DFT-r2SCAN predicts that NiPt2Si4 in R-3m has a formation energy of -0.47 eV/atom. DFT (LDA) predicts that LiPd2 in Fd-3m, cubic (remark: doubtful: it includes the strain energy of another functional's geometry) has a formation energy of -0.18 eV/atom. DFT-r2SCAN gives HfTi2Zn in P4/mmm a formation energy of -0.09 eV/atom. HSEsol predicts that B2 ScAu has a formation energy of -0.85 eV/atom. Experiment gives it a formation enthalpy of -152 kJ/mol, or -0.789 eV/atom. DFT-PBEsol predicts that K2O6IBr in R3m has a formation energy of -0.92 eV/atom. DFT-r2SCAN predicts that Co5In6 in Immm has a formation energy of 0.15 eV/atom. DFT-r2SCAN predicts that Hf4Mn3Cu in Pmmm has a formation energy of -0.03 eV/atom. r²SCAN+rVV10 gives BaAg6Sn2 in P4/mmm, tetragonal a formation energy of -0.20 eV/atom. SCAN predicts that ZrNi2Ge in P63/mmc, hexagonal (remark: doubtful: it includes the strain energy of another functional's geometry) has a formation energy of -0.72 eV/atom. DFT-r2SCAN predicts that NiAl2 in Fm-3m has a formation energy of -0.45 eV/atom. DFT (LDA) predicts that InSbSe2 in R3m, rhombohedral has a formation energy of -0.29 eV/atom. r²SCAN+rVV10 gives BaMn2Bi2 in P-3m1 a formation energy of -0.48 eV/atom.